{"compound": "RbK2RuO4", "space_group": "No. 82", "method": "DFT (r2SCAN)", "cell volume per atom [Å³ per atom]": 20.3}
{"compound": "LiSn2As2", "space_group": "No. 166", "method": "r2SCANh", "cell volume per atom [Å³ per atom]": 23.8}
{"compound": "Ti2Pd3", "space_group": "Cmcm", "method": "DFT-PBEsol", "cell volume per atom [Å³ per atom]": 15.1, "expt.": "volume = 15.33 Å³/atom (diffraction)"}
{"compound": "ZnAl4As4Te", "space_group": "No. 160", "method": "optB86b-vdW", "cell volume per atom [Å³ per atom]": 24.3}
{"compound": "Hg3ZrS2Cl6", "space_group": "No. 14", "method": "r2SCAN+rVV10", "cell volume per atom [Å³ per atom]": 25.9, "expt.": "volume = 26.16 Å³/atom (diffraction)"}
{"compound": "AuPd3", "space_group": "No. 65", "system": "external pressure of 4.5 GPa", "method": "OFR2", "cell volume per atom [Å³ per atom]": 14.9}
{"compound": "Sc6Co2Ru3", "space_group": "No. 71", "method": "SevenNet-l3i5 (machine-learned potential)", "cell volume per atom [Å³ per atom]": 17.7}
{"compound": "LiHf5Te10", "space_group": "No. 2", "method": "r2SCAN+rVV10", "cell volume per atom [Å³ per atom]": 29.4}